Simulation summary

compound, symmetry, case, method, remark, result, lab value
PtV2Te3, "P3m1, no. 156", -, r²SCAN+rVV10, -, formation energy per atom -0.52 eV/atom, -
Mo2S2SeTe, -, 2D form, PBEsol, -, calculated bandgap 1.38 eV, -
CuMg2InTe4, "I-42m, no. 121", (1 0 2) surface, the study of adsorption in HSE06 (starting from r²SCAN+rVV10's structures), -, HSE06-calculated oxygen adsorption energy ΔE_O 0.95 eV; HSE06-calculated sulfur adsorption energy ΔE_S 0.27 eV; difference in adsorption energies (O minus S) at the HSE06 level 0.68 eV, -
MnAlB3O7, "Cmme, no. 67", "double counting: following, bands: pbesol, kelvin: 600", "PBEsol+DMFT at 600 K with no U on the anions, paramagnetic", -, "charge gap of the paramagnetic DMFT solution 4.6 eV; maximum persistent local moment μ_loc (one Cartesian component, paramagnetic DMFT) 4.89 μ_B; maximum DMFT instantaneous local moment √⟨m_z²⟩ 4.90 μ_B", -
ordered GaP0.5Sb0.5, "Cm, no. 8", "(0 1 0) surface, 10.2-Å-thick slab", MACE-MPA-0+D3(BJ) (machine-learned potential), -, surface energy per unit area 0.74 J/m², -
Ag2Pd(NO2)4, "P21/c, no. 14", -, r2SCAN, -, formation energy per atom -0.23 eV/atom, -
PrMg2Ni9, R-3m, (10-17) surface, r2SCAN, -, surface energy per unit area 1.93 J/m², -
film of hexagonal VB2(10-11) on α-Cr2O3(10-11), -, -, r²SCAN+rVV10, this method failed a lab check: work of separation, ideal work of separation (W_sep) 2.25 J/m², -
WMnCoIr, "Pmmm, no. 47", -, r²SCAN + SOC, -, magnetic anisotropy energy density 12.7 MJ/m³; magnetic anisotropy energy (MAE) 2.1 meV per magnetic atom; spin magnetisation 0.20 T, -
V3CrC, "C2/m, no. 12", -, r2SCAN, "metallic, and in good metals electrons carry most of the heat", Pugh's ratio B/G 1.58; compressional wave velocity 7.36 km s⁻¹; transverse acoustic velocity 4.31 km s⁻¹; average sound velocity 4.78 km s⁻¹; θD 629 K; minimum phonon thermal conductivity 1.7 W m-1 K-1, -
BaMgRh2N2, P4/mmm, -, r2SCAN, -, density of states within about 0.2 eV of the Fermi energy 0.353 states/eV per atom; modulus of rigidity (Hill average) 36.32 GPa; Young's modulus E in the Hill approximation 96.94 GPa; C11 121.9 GPa; C12 36.06 GPa; C13 44.16 GPa, -
Y4Zr3O12, "P-1, no. 2", "fluorine on the oxygen site, 2i site at (0.31, 0.07, 0.94), under the growth conditions most favorable for the defect", r²SCAN with HSE06 band edges, -, formation energy with the Fermi level at midgap -1.09 eV, -
Pd12Bi3Sb, "P4/mmm, no. 123", -, r2SCAN, -, shortest Pd–Pd distance 2.82 Å; NN Pd–Sb separation 2.82 Å; NN Pd–Bi separation 2.89 Å, -
La2Ni2SbAs, "P-6m2, no. 187", "(0001) surface, half a plane of La termination above NiSb", r2SCAN, -, E_vac − EF 1.75 eV, -
Sc2ZrPdCu2Al3, "Amm2, no. 38", -, r2SCAN, -, unscreened plasma frequency 3.41 eV; square root of the mean-square Fermi velocity 3.41 ×10⁵ m/s; ρλ 15.4 ×10⁻¹⁶ Ω m²; minimum plasma energy ħω_p 3.10 eV; largest principal plasma frequency 3.85 eV; product of resistivity and electron mean free path along the most favourable axis 11.7 ×10⁻¹⁶ Ω m², -
CoAg, "P-3m1, no. 164", -, HSE06, -, density of states within about 0.2 eV of the Fermi energy 0.213 states/eV per atom; near-EF spin polarization 0.27 %; largest local magnetic moment (spin contribution) 2.216 μ_B, -
Y2ScMg6, P6/mmm, -, r2SCAN, -, Vzz(Y) 2.22 ×10²¹ V/m²; asymmetry parameter η of the Y EFG tensor 0.00; Vzz(Sc) -3.37 ×10²¹ V/m²; asymmetry parameter η of the Sc EFG tensor 0.00; absolute value of the nuclear quadrupole coupling constant of scandium 17.9 MHz; highest nuclear quadrupole resonance frequency of scandium 3.84 MHz, -
Sr2AgAu6Ga, "C2/m, no. 12", -, r2SCAN, -, D(EF) 0.31 per eV per atom, -
MnPt15Cu4, "P4/mmm, no. 123", -, r2SCAN, -, formation energy per atom -0.21 eV/atom, -
Sc5Co2As, "Fmmm, no. 69", -, PBEsol, -, density of states within about 0.4 eV of the Fermi energy 1.020 states/eV per atom, -
Ta2InSe2S2, "Imm2, no. 44", "(1 0 0) surface, 6.8-Å-thick slab", HSE06, -, surface IP 4.44 eV, -
CaAu2Ge2, I4/mmm, -, PBEsol+D3(BJ), -, minimum optical phonon frequency ω_min at the Γ point (imaginary modes negative) 15.03 cm-1, -
Sb2Te2Se, R3m, -, r²SCAN+rVV10, -, 1D u_rms(Sb) at 0 K 0.046 Å; 1D u_rms(Te) at 0 K 0.041 Å; 1D u_rms(Se) at 0 K 0.050 Å, -
rhombohedral Cs4PbBr6, -, -, HSEsol, -, mean atomic volume 41.9 Å³ per atom, "volume = 42.74 Å³/atom (293 K, diffraction)"
Ru3Rh, "P63/mmc, no. 194", -, r2SCAN, -, wavelength of the reflectance dip 700 nm; reflectance R(λ_dip) 68 %, -
Ba4MgSi2N6, "Fddd, no. 70", -, r2SCAN, -, incompressibility 81 GPa, -
Y5Sc4Rh4, "I4/m, no. 87", -, r2SCAN, -, ε2^inter(3 eV) 15; ε2^inter(5 eV) 6.1, -
SrBeGe, P63/mmc, -, PBEsol, -, magnetization M 0.00 μ_B/atom, -
Sc2PbSnO6, "R3, no. 146", -, LDA, -, calculated direct band gap 2.177 eV, -
Y3In, "P63/mmc, no. 194", -, "r²SCAN, from the Fermi surface", -, directionally averaged Drude plasma energy 2.31 eV, -
GdCu2In, "Fm-3m, no. 225", -, r2SCAN, -, average QTAIM charge of Gd 1.41 e; average QTAIM charge of Cu -0.60 e; average QTAIM charge of In -0.21 e, -
BaScTe3, C2/m, -, r²SCAN+rVV10, -, absolute value of the nuclear quadrupole coupling constant of scandium 14.1 MHz; highest nuclear quadrupole resonance frequency of scandium 2.95 MHz, -